DFT results

Crystal  Space group  Case  Functional  Result  measured
Cs₅AgCl₄  I4/mmm, #139  -  HSE  computed direct gap E_g,dir 1.833 eV  -
chalcopyrite magnesium germanium phosphide  -  -  HSE  computed direct gap E_g,dir 2.108 eV  MgGeP2 (sphalerite, F-43m): band gap 2.0 eV
XeN2O4F2  P-1  -  r²SCAN+D3(BJ)  computed direct gap E_g,dir 2.965 eV  -
BaAgSF  P4/nmm  (100) surface, 12.6 Å film  HSE  computed direct gap E_g,dir 2.373 eV  -
lead oxalate  C2/c, #15  on the lattice of SnC2O4  HSE  computed direct gap E_g,dir 4.471 eV  -
In2NP  P3m1  -  PBE0  computed direct gap E_g,dir 0.446 eV  -
Cd₂Be₄Se₃S₃  P1, #1  -  M06-SX  computed direct gap E_g,dir 3.779 eV  -
Ca₃Ga₃Si₂SbO₁₄  P321, #150  +3% biaxial strain in the (0001) plane, other dimensions held  HSE  computed direct gap E_g,dir 5.253 eV; hole conductivity effective mass (directional harmonic mean) 3.420 m0; total energy per atom referenced to zero strain 15.24 meV per atom; average in-plane normal stress (+ tensile, − compressive) 6.385 GPa  -
Cd6Zn2SSe7  P3m1  +4.5% biaxial strain in the (0001) plane  HSE  computed direct gap E_g,dir 1.530 eV; total energy per atom referenced to zero strain 29.00 meV per atom; average in-plane normal stress (+ tensile, − compressive) 3.626 GPa  -
Mg₂Pb₅Se₂Te₅  R3m, #160  -  B1WC  computed direct gap E_g,dir 1.213 eV  -
Al₇Sb₅As₂  R3m, #160  at 3 GPa  r²SCAN  computed direct gap E_g,dir 0.938 eV  -
indium monotelluride  R3̄m, #166  freestanding sheet, 1 layer  HSE06+D3  computed direct gap E_g,dir 2.124 eV; hole conductivity effective mass (directional harmonic mean) 3.181 m0  InTe (P63/mmc): band gap 1.8 eV (film, 2 layers, scanning tunnelling spectroscopy)
Ba₄YBiO₈  Cmmm, #65  -  DD-r²SCANH  computed direct gap E_g,dir 4.233 eV  -